TaPCl (space group Cm, #8), ε$_{biax}$ = -2% in the (001) plane | MS0 | calculated band gap: 0.00 eV
Pt$_{2}$Ti$_{2}$Sr (space group I4/mmm, #139) | HSE06 | calculated band gap: 0.00 eV
ordered Rb$_{0.5}$K$_{1.5}$NaAs (space group P3m1, #156) | HSE06 | calculated band gap: 0.76 eV
MnNpO4(OH)2 (space group P-1) | HSE06 | calculated band gap: 2.10 eV
In2Ni2Te (space group P-6m2) | HSE12s | calculated band gap: 0.00 eV
NiCo$_{2}$Ta (space group I$\bar{4}$m2, #119), under +3% shear between [100] and [001] | r2SCAN | calculated band gap: 0.00 eV
skutterudite CoAs3 (space group Im-3), on the r2SCAN structure | TASK | calculated band gap: 0.23 eV [lab value: band gap = 0.25 eV (thermal gap, approximate)]
CdCsAs (space group P4/nmm, #129) | HSE06 | calculated band gap: 0.80 eV
Ca2AlTaO6 (space group Fm-3m) | HSE06 | calculated band gap: 5.21 eV
Fe$_{0.25}$Ni$_{0.75}$Ta$_{2}$O$_{6}$ (space group P4$_{2}$/mnm, #136), random solid solution | HSE06 | calculated band gap: 2.58 eV
Rb3Pm2DyO6 (space group C2/m) | HSE06 (remark: 4f levels left out) | calculated band gap: 4.93 eV
CuCNS (space group P6$_{3}$mc, #186) | DD-r²SCANH | calculated band gap: 4.11 eV [lab value: band gap = 3.6 eV]
ordered CaCuAs$_{0.5}$Sb$_{0.5}$ (space group P$\bar{6}$m2, #187) | LDA | calculated band gap: 0.00 eV
HfSr$_{2}$S$_{4}$ (space group I4/mmm, #139), lattice parameters set to Ba$_{2}$HfS$_{4}$ values | r2SCAN | calculated band gap: 0.91 eV
L10 CuAu, -0.8% uniaxial deformation along [110] | rev-vdW-DF2 | calculated band gap: 0.00 eV
AcCu$_{3}$Rb$_{2}$F$_{12}$ (space group R$\bar{3}$m, #166) | HSE06 | calculated band gap: 0.00 eV
AgCuCl6 (space group R-3) | r2SCAN | calculated band gap: 0.00 eV
AgAl$_{0.767}$In$_{0.233}$O$_{2}$ (space group R$\bar{3}$m, #166), random solid solution | HSE06 | calculated band gap: 2.50 eV
NbZrC$_{2}$ (space group R3m, #160) | HSE06 | calculated band gap: 0.00 eV
AlK$_{2}$Cl$_{4}$F (space group P4/mmm, #123) | HSE06 | calculated band gap: 6.28 eV
Al$_{4}$N$_{3}$P (space group P$\bar{4}$3m, #215), pressurized to 16 GPa | revPBE0 (remark: doubtful) | calculated band gap: 1.15 eV
calcium magnesium nickel fluoride CaMgNiF₆ (space group P3̄1c, No. 163) | HSE06 | calculated band gap: 6.65 eV
PbLi$_{4}$ (space group I4/m, #87) | r²SCAN+rVV10 | calculated band gap: 0.00 eV
MgAlInS2Te2 (space group C2), on the lattice of CdAlInS2Te2 | r2SCAN | calculated band gap: 1.85 eV
Ca3NbO6 (space group P21/c) | r2SCAN | calculated band gap: 0.00 eV
La$_{2}$BaSe$_{3}$ (space group P$\bar{3}$m1, #164), under +2.4% shear between [11$\bar{2}$0] and [0001] | PBEsol | calculated band gap: 0.00 eV
VMn$_{3}$O$_{6}$ (space group Cmc2$_{1}$, #36) | HSE06 | calculated band gap: 2.97 eV
ordered Cs$_{1.25}$K$_{0.75}$S$_{0.5}$Se$_{0.5}$ (space group Cm, #8), -2.4% uniaxial deformation along [100] | DD-RSH-CAM | calculated band gap: 4.01 eV
PaOSI (space group R3m, #160) | HSE06 | calculated band gap: 1.68 eV
V$_{2}$Ga$_{4}$O$_{9}$ (space group P$\bar{3}$c1, #165) | HSE06 | calculated band gap: 2.50 eV
BaSi$_{2}$O$_{5}$ (space group C2/c, #15) | r2SCAN | calculated band gap: 5.47 eV
PuNp$_{2}$Tl$_{3}$Se$_{6}$ (space group C2/m, #12) | HSE06 | calculated band gap: 1.79 eV